Table 2. Electron affinity of some elements
Element	EA (eV)
Ca	0.025
Te	1.97
Ba	0.14
Ti	0.076
Fe	0.15
P	0.75
Cr	0.68
Pr	0.11
Bi	0.94
Mn	unbound